wurtzite silicon carbide; PBEsol+D3; volume: 10 Å³/atom; vs experiment: volume = 10.34 Å³/atom (diffraction)